DFT results

formula	space group	functional	bulk modulus [GPa]	experiment
Mg4Rh2GaSi	No. 187	r²SCAN	93	-
Pr2Ta2O7Cl2	C2/m	r²SCAN	139	-
YIr2Si	No. 194	r²SCAN+rVV10	209	-
BaY4Ag5	No. 123	r²SCAN	59	-
MgNiIn3	No. 11	r²SCAN	64	-
Ba2RuO5	No. 107	r²SCAN	55	-
BaAg6Al4	No. 187	r²SCAN	76	-
TbNb6Sn6	No. 191	r²SCAN	126	-
ε-tricopper antimonide	-	r²SCAN	97	-
Sc4NiAl12	No. 229	r²SCAN	98	-
YScZnGa	No. 216	r²SCAN	76	-
Ba3In4Sn2	No. 12	r²SCAN	33	-
Fe9Sn	No. 123	r²SCAN	137	-
ScAgAu2Al2	No. 164	r²SCAN	114	-
Hf7Re(P2O7)8	P1	r²SCAN	27	-
Bi3GaS6	Cmc21	r²SCAN+rVV10	61	-
BaYCuSe3	No. 63	r²SCAN	50	-
ordered MoAs1.75P0.25	No. 156	PBEsol	121	-
sellaite (magnesium fluoride)	-	r²SCAN0	110	bulk modulus 100.99 GPa (rutile, single crystal, 298 K, adiabatic, Hill average from single-crystal constants, ultrasonic pulse)
Ag2HgSiSe4	No. 121	r²SCAN	53	-
Na4AuTl	No. 69	r²SCAN	21	-
Zr3As2	No. 62	r²SCAN	133	-
K2Hg7	No. 164	r²SCAN	19	-
YNi5Zn7	Imm2	r²SCAN	132	-
Mg3CuAl3Ge2	P-62m	PET-MAD-S 1.6 (machine-learned potential)	68	-
Ni2AuIn	No. 123	r²SCAN	164	-
Sc3NiGa3Ge2	No. 189	r²SCAN	101	-
dinickel boride (Ni2B)	No. 70	r²SCAN	278	Ni2B (I4/mcm): bulk modulus 236.8 GPa (powder, high-pressure X-ray diffraction)
antiperovskite La3InO	No. 221	r²SCAN+rVV10	73	-
Zn3Al2Te6	No. 146	r²SCAN	36	-
wulfenite (lead molybdate)	No. 88	PBE0	71	bulk modulus 64 GPa (scheelite type, high-pressure unit-cell compression)
double perovskite bismuth nickel manganese oxide	No. 14	r²SCAN	157	-